GaIn2P3 in P3m1 / r2SCAN / lattice parameter a 4.068 Å / length of lattice vector c 10.00 Å / ρ 4.546 g cm⁻³ / average nearest-neighbor distance ⟨d_NN⟩ 2.455 Å / shortest Ga–neighbor distance in the first coordination shell 2.356 Å / distance from gallium to the furthest atom in its first coordination sphere 2.455 Å
C4HN5 in P21/c, at 4 GPa / r2SCAN+D3(BJ) / lattice parameter a 5.817 Å / unit cell dimension b 9.725 Å / length of lattice vector c 7.338 Å / ρ 1.906 g cm⁻³ / average nearest-neighbor distance ⟨d_NN⟩ 1.194 Å / shortest C–neighbor distance in the first coordination shell 1.152 Å [experimental value: C4HN5 (P21/c): a = 6.016, b = 11.217, c = 7.562 Å (single crystal, 200 K, single-crystal X-ray diffraction, on the paper's own axes)]
Mn3Mg3Se4Te2 in P3m1, +3% biaxial strain in the (0001) plane / HSE06 (remark: not the ground state) / lattice parameter a 4.446 Å / length of lattice vector c 20.68 Å / ρ 3.794 g cm⁻³ / average nearest-neighbor distance ⟨d_NN⟩ 2.617 Å / shortest Se–neighbor distance in the first coordination shell 2.563 Å / distance from selenium to the furthest atom in its first coordination sphere 2.663 Å
Ca2Rh in Fm-3m / r2SCAN / lattice parameter a 6.889 Å / ρ 3.720 g cm⁻³ / average nearest-neighbor distance ⟨d_NN⟩ 2.983 Å
CaAs in P-62m, +1% uniaxial strain along [0001] / r2SCAN / lattice parameter a 7.857 Å / length of lattice vector c 5.985 Å / ρ 3.580 g cm⁻³ / average nearest-neighbor distance ⟨d_NN⟩ 2.778 Å / shortest As–neighbor distance in the first coordination shell 2.503 Å / distance from arsenic to the furthest atom in its first coordination sphere 2.566 Å [experimental value: unstrained CaAs (P-62m): a = 7.858, c = 5.921 Å (diffraction)]
FeScBa2O6 in Fm-3m / HSE06 (remark: not the ground state) / lattice parameter a 7.971 Å / ρ 6.182 g cm⁻³ / average nearest-neighbor distance ⟨d_NN⟩ 2.085 Å
RhLiNa2Cl6 in R3 / HSE06 / lattice parameter a 6.475 Å / length of lattice vector c 20.04 Å / ρ 2.523 g cm⁻³ / average nearest-neighbor distance ⟨d_NN⟩ 2.455 Å
Co4Ca2B4ON in Cmmm, -1.2% uniaxial strain along [100] / r2SCAN / lattice parameter a 4.820 Å / unit cell dimension b 10.36 Å / length of lattice vector c 4.886 Å / ρ 5.299 g cm⁻³ / average nearest-neighbor distance ⟨d_NN⟩ 1.823 Å / shortest O–neighbor distance in the first coordination shell 1.565 Å
SnIrTe4 in C2/m, +4.5% uniaxial strain along [001] / r2SCAN / lattice parameter a 13.18 Å / unit cell dimension b 4.048 Å / length of lattice vector c 7.562 Å / ρ 7.831 g cm⁻³ / average nearest-neighbor distance ⟨d_NN⟩ 2.740 Å / shortest Sn–neighbor distance in the first coordination shell 2.993 Å
M'-type TaYO4 / r2SCAN / lattice parameter a 5.118 Å / unit cell dimension b 5.467 Å / length of lattice vector c 5.306 Å / ∠(a, c) 96.56 deg [experimental value: a = 5.108 Å (powder XRD, on the paper's own axes)]
Ag2BrI, 2D sheet / r2SCAN / lattice parameter a 4.429 Å / average nearest-neighbor distance ⟨d_NN⟩ 2.783 Å / thickness excluding van der Waals radii 4.030 Å
Ti3Si4C7 in R3m, +1.6% biaxial strain in the (0001) plane / r2SCAN / lattice parameter a 3.216 Å / length of lattice vector c 55.27 Å / ρ 3.421 g cm⁻³ / average nearest-neighbor distance ⟨d_NN⟩ 1.935 Å / shortest C–neighbor distance in the first coordination shell 1.883 Å / distance from carbon to the furthest atom in its first coordination sphere 2.083 Å